DFT results

Compound	Symmetry	System	Functional	Result	expt.
Sc2ZrRh3Si3	Amm2, No. 38	-	r2SCAN	energy above hull 34 meV/atom; cohesive energy 6.03 eV/atom; states at Fermi level 0.48 per eV per atom; unenhanced Sommerfeld coefficient 10.08 mJ/(mol K²); density 6.71 g/cm³	-
AgZn3	Imm2	-	r2SCAN	energy above hull 7 meV/atom; cohesive energy 1.85 eV/atom; states at Fermi level 0.21 per eV per atom; unenhanced Sommerfeld coefficient 1.96 mJ/(mol K²); density 8.49 g/cm³	-
Cu3Si	P63/mmc	-	r²SCAN, quasi-harmonic to first order, at constant pressure, with the electrons' part, if any	heat capacity at constant pressure at 300 K by r2SCAN 97.2 J/(mol K)	-
ZrB	R-3m, No. 166	-	r2SCAN	energy above hull 35 meV/atom; cohesive energy 6.70 eV/atom; states at Fermi level 0.30 per eV per atom; unenhanced Sommerfeld coefficient 1.42 mJ/(mol K²); density 6.09 g/cm³	ZrB (NaCl type, Fm-3m): density = 6.7 g/cm³ (X-ray)
MgNb4Ir5	P4/mmm, No. 123	-	r2SCAN	energy above hull 31 meV/atom; cohesive energy 6.86 eV/atom; states at Fermi level 0.75 per eV per atom; unenhanced Sommerfeld coefficient 17.8 mJ/(mol K²); density 14.35 g/cm³; formation energy with spin-orbit coupling -0.549 eV/atom	-
La2Sc2TeSe5	Amm2, No. 38	-	a learned potential, harmonic, at constant volume, without any electrons' part, on a structure that the potential relaxed and DFT didn't	harmonic heat capacity at 298 K by a learned potential 238 J/(mol K)	-
Zn2Fe3VO8	C2/m, No. 12	-	r²SCAN+U	vibrational entropy (50 K) 11 J/(mol K); vibrational entropy (100 K) 52 J/(mol K); vibrational entropy (200 K) 158 J/(mol K); vibrational entropy (298 K) 255 J/(mol K); vibrational entropy (600 K) 466 J/(mol K); vibrational entropy (1000 K) 637 J/(mol K)	-
Nb3VSe8	R-3m, No. 166	-	r²SCAN+rVV10	energy above hull 37 meV/atom; cohesive energy 4.84 eV/atom; states at Fermi level 0.31 per eV per atom; unenhanced Sommerfeld coefficient 8.9 mJ/(mol K²); density 5.93 g/cm³	-
Co4Si	I4/m, No. 87	-	PBEsol+DMFT	electronic heat capacity coefficient γ 35.550 mJ/(mol K²)	-
MoPt6Cu	P4/mmm, No. 123	-	r2SCAN	energy above hull 0.0 meV/atom; cohesive energy 5.71 eV/atom; states at Fermi level 0.63 per eV per atom; unenhanced Sommerfeld coefficient 12.00 mJ/(mol K²); density 18.64 g/cm³; formation energy with spin-orbit coupling -0.248 eV/atom	-
EuPd2Cu3	P6/mmm, No. 191	-	r2SCAN	energy above hull 28 meV/atom; cohesive energy 4.04 eV/atom; states at Fermi level 0.79 per eV per atom; unenhanced Sommerfeld coefficient 11.16 mJ/(mol K²); density 9.40 g/cm³	-
V3GaN	Cmcm, No. 63	-	PBEsol+DMFT	electronic heat capacity coefficient γ 14.085 mJ/(mol K²)	-
Ge3Si2O(PO4)6	P-31c	-	r2SCAN	vibrational entropy (50 K) 29 J/(mol K); vibrational entropy (100 K) 108 J/(mol K); vibrational entropy (200 K) 310 J/(mol K); vibrational entropy (298 K) 497 J/(mol K); vibrational entropy (600 K) 958 J/(mol K); vibrational entropy (1000 K) 1364 J/(mol K)	-
Sc5In4	P63/mcm	-	r2SCAN	energy above hull 31 meV/atom; cohesive energy 3.80 eV/atom; states at Fermi level 0.68 per eV per atom; unenhanced Sommerfeld coefficient 14.40 mJ/(mol K²); density 5.48 g/cm³	-
MgNbGe	P4/nmm, No. 129	-	r2SCAN	energy above hull 75 meV/atom; cohesive energy 4.37 eV/atom; states at Fermi level 0.37 per eV per atom; unenhanced Sommerfeld coefficient 2.58 mJ/(mol K²); density 5.63 g/cm³	-
Co2Ni5Cu2	C2/m, No. 12	-	r2SCAN	energy above hull 51 meV/atom; cohesive energy 4.46 eV/atom; states at Fermi level 0.79 per eV per atom; unenhanced Sommerfeld coefficient 16.65 mJ/(mol K²); density 9.24 g/cm³	-
In3Sn	C2/m, No. 12	-	r2SCAN	cohesive energy 2.56 eV/atom; states at Fermi level 0.45 per eV per atom; unenhanced Sommerfeld coefficient 4.28 mJ/(mol K²); density 7.23 g/cm³; formation energy with spin-orbit coupling 0.059 eV/atom	-
NiAs-type NiBi	P6_3/mmc, No. 194	-	r2SCAN	energy above hull 24 meV/atom; cohesive energy 3.44 eV/atom; states at Fermi level 0.63 per eV per atom; unenhanced Sommerfeld coefficient 2.94 mJ/(mol K²); density 11.56 g/cm³; formation energy with spin-orbit coupling 0.085 eV/atom	formation enthalpy = -0.0384 eV per atom (at 298 K, by solution calorimetry)
CaNiSb2	P4/nmm, No. 129	-	r2SCAN	energy above hull 67 meV/atom; cohesive energy 3.57 eV/atom; states at Fermi level 0.54 per eV per atom; unenhanced Sommerfeld coefficient 5.12 mJ/(mol K²); density 6.07 g/cm³; formation energy with spin-orbit coupling -0.609 eV/atom	-
Ca3Pd3Al	Cmcm, No. 63	-	r2SCAN	energy above hull 16 meV/atom; cohesive energy 3.90 eV/atom; states at Fermi level 0.45 per eV per atom; unenhanced Sommerfeld coefficient 7.42 mJ/(mol K²); density 4.96 g/cm³	-
NbRh2Al3(110) surface	P4/mmm, No. 123	4.2 Å film	PBEsol+DMFT	electronic heat capacity coefficient γ 6.834 mJ/(mol K²)	-
Sc2Ni3Zn4	Fmmm	-	r2SCAN	energy above hull 15 meV/atom; cohesive energy 3.50 eV/atom; states at Fermi level 0.43 per eV per atom; unenhanced Sommerfeld coefficient 9.18 mJ/(mol K²); density 6.82 g/cm³	-
VCrC2	R-3m, No. 166	-	r2SCAN	energy above hull 93 meV/atom; cohesive energy 6.06 eV/atom; states at Fermi level 0.31 per eV per atom; unenhanced Sommerfeld coefficient 2.88 mJ/(mol K²); density 5.93 g/cm³	-
SrAlSn	P6_3/mmc, No. 194	-	r2SCAN	energy above hull 1 meV/atom; cohesive energy 3.41 eV/atom; states at Fermi level 0.16 per eV per atom; unenhanced Sommerfeld coefficient 1.14 mJ/(mol K²); density 4.48 g/cm³; formation energy with spin-orbit coupling -0.530 eV/atom	-
LaTi4Pd2	Cmmm, No. 65	-	a learned potential, harmonic, on a structure that the potential relaxed and DFT didn't	ratio of the lowest phonon gap's upper edge to its lower (1 if there is no gap) by a learned potential 1; zero-point energy by a learned potential 31.3 meV per atom; vibrational entropy at 298 K by a learned potential 238.0 J/(mol K)	-
Ba3Ir4Sn4	I-43m, No. 217	-	r2SCAN	energy above hull 0.0 meV/atom; cohesive energy 4.88 eV/atom; states at Fermi level 0.64 per eV per atom; unenhanced Sommerfeld coefficient 16.6 mJ/(mol K²); density 9.80 g/cm³; formation energy with spin-orbit coupling -0.542 eV/atom	-
NiPtGe2	P21/m	-	r2SCAN	energy above hull 0.0 meV/atom; cohesive energy 4.90 eV/atom; states at Fermi level 0.38 per eV per atom; unenhanced Sommerfeld coefficient 3.56 mJ/(mol K²); density 11.11 g/cm³; formation energy with spin-orbit coupling -0.364 eV/atom	-
Hf5Ti	Imm2, No. 44	-	r2SCAN	energy above hull 33 meV/atom; cohesive energy 6.05 eV/atom; states at Fermi level 0.70 per eV per atom; unenhanced Sommerfeld coefficient 9.90 mJ/(mol K²); density 12.22 g/cm³; formation energy with spin-orbit coupling 0.028 eV/atom	-
NiIrZnGa	F-43m, No. 216	-	r2SCAN	energy above hull 10 meV/atom; cohesive energy 4.39 eV/atom; states at Fermi level 0.45 per eV per atom; unenhanced Sommerfeld coefficient 4.20 mJ/(mol K²); density 12.46 g/cm³; formation energy with spin-orbit coupling -0.351 eV/atom	-
Ge5Te6	R-3m, No. 166	-	r²SCAN+rVV10	vibrational entropy (50 K) 84 J/(mol K); vibrational entropy (100 K) 213 J/(mol K); vibrational entropy (200 K) 385 J/(mol K); vibrational entropy (298 K) 491 J/(mol K); vibrational entropy (600 K) 680 J/(mol K); vibrational entropy (1000 K) 820 J/(mol K)	-
Ca2CoRhSn4	Amm2, No. 38	-	r2SCAN	energy above hull 55 meV/atom; cohesive energy 3.92 eV/atom; states at Fermi level 0.42 per eV per atom; unenhanced Sommerfeld coefficient 7.84 mJ/(mol K²); density 6.83 g/cm³; formation energy with spin-orbit coupling -0.498 eV/atom	-
MgCd4O5	I-4, No. 82	-	r2SCAN	vibrational entropy (50 K) 37 J/(mol K); vibrational entropy (100 K) 92 J/(mol K); vibrational entropy (200 K) 187 J/(mol K); vibrational entropy (298 K) 262 J/(mol K); vibrational entropy (600 K) 419 J/(mol K); vibrational entropy (1000 K) 542 J/(mol K)	-